When delafossite PdCoO₂ ((0001)-plane biaxial strain: -1.2%) is calculated with DFT (PBEsol), the computed band gap is 0.0 eV. Experiment gives unstrained PdCoO2 (delafossite, R-3m) a band gap of 0 eV (metallic, no gap).